At the PBEsol level, ordered Sc₀.₅In₀.₅N in C2/m, monoclinic shows a lowest optical phonon frequency at Γ (imaginary shown as negative) of 124.3 cm^-1, an ε∞ (isotropic average) of 9.570, an average lattice thermal conductivity at 300 K of 9.518 W/m-K, a κl,avg (300 K, no isotope scattering) of 9.523 W/m-K and a zero-frequency electronic refractive index (directional average) of 3.094.
At the r²SCAN+rVV10 level, Na2 Se3 Tl2 in C2/m, monoclinic shows a ΔE(VB1–VB2) of 0.78 eV.
At the HSE06 level, the (31-2) surface of Bi2MnSe4 in C2/m (ending in Se over Bi, from the bulk band edges) shows a surface EA of 3.67 eV.
According to HSE06, Hf1 Ni4 Si4 Ta1 in Cmmm, orthorhombic has a polycrystalline longitudinal elastic wave velocity vl of 5.906 km s⁻¹, a polycrystalline shear wave velocity of 3.054 km s⁻¹ and a Debye temperature from elastic constants of 433.3 K.
According to r2SCAN, Ga2 Nb1 Ti3 in P4/mmm, tetragonal has a plasma frequency of 3.75 eV, an rms Fermi velocity ⟨v_F²⟩^(1/2) of 3.46 ×10⁵ m/s, a ρ0λ product of 12.7 ×10⁻¹⁶ Ω m², a minimum plasma frequency of 1.83 eV, an ωp,max of 4.41 eV and a resistivity–mean free path product along the best axis of 9.40 ×10⁻¹⁶ Ω m².
According to r2SCAN, the (10-11) surface of D019 Ti3Sn in P63/mmc (3.4 Å film) has an electron work function of 3.78 eV.
At the r2SCAN level, Ag1 Mg1 Pd1 Sc1 in F4̄3m, cubic shows a Mg–Pd nearest-neighbor distance of 2.85 Å and a Sc–Ag nearest-neighbor distance of 2.85 Å.
At the PBEsol level, Mo2 Nb3 W2 in R3̄m, rhombohedral shows a lowest optical phonon frequency at Γ (imaginary shown as negative) of 137.8 cm^-1, a phonon resistivity ρph perpendicular to c at T = 300 K of 4.834 μΩ-cm, a ρc (phonon-limited, 300 K) of 5.523 μΩ-cm, an electron-phonon coupling constant λ of 0.244 and a 300 K electron mean free path of 16.76 nm.
According to vdW-DF3-opt1, Ir2 Li1 Zr1 in P4/mmm, tetragonal has an atomic volume of 15.0 Å³ per atom.
At the SCAN+rVV10 level, indium phosphide in P4₂/mnm, tetragonal shows a calculated band-gap energy of 1.06 eV. Measurements on InP (phase not stated) find a band gap of 1.34 eV (ion-implanted).
According to HSE06, BaNb2O4 in Pbcm has a calculated minimum direct band gap of 1.52 eV and a calculated Eg (with SOC) of 1.46 eV.
At the HSE06 level, Cd2 O4 Rh1 in Pbam, orthorhombic shows a calculated minimum direct band gap of 1.11 eV.
At the HSE06 level, CmTaO₄ in P2/c, monoclinic shows a calculated minimum direct band gap of 5.41 eV and a calculated Eg (with SOC) of 4.71 eV.
At the r²SCAN+rVV10 level, pyrargyrite silver thioantimonite shows an atomic volume of 21.9 Å³ per atom. Experiment gives it a volume of 21.94 Å³/atom (diffraction).
According to r²SCAN+rVV10, Os₃H₂C₈O₈S₂ in C2/c, monoclinic has a convex hull distance ΔE_hull of 188 meV per atom, a cohesive energy per atom of 5.92 eV/atom, a mass density of 4.08 g/cm3 and a heat of formation with spin-orbit effects included of -0.645 eV/atom.
According to r2SCAN, Be1 Se2 Zn1 in I4̄2d, tetragonal has an rms thermal displacement of Zn atoms parallel to c at 298 K of 0.102 Å, a root-mean-square displacement of zinc perpendicular to the c axis at 298 K of 0.099 Å, an rms thermal displacement of Be atoms parallel to c at 298 K of 0.097 Å, a root-mean-square displacement of beryllium perpendicular to the c axis at 298 K of 0.098 Å, an rms thermal displacement of Se atoms parallel to c at 298 K of 0.083 Å and a root-mean-square displacement of selenium perpendicular to the c axis at 298 K of 0.082 Å.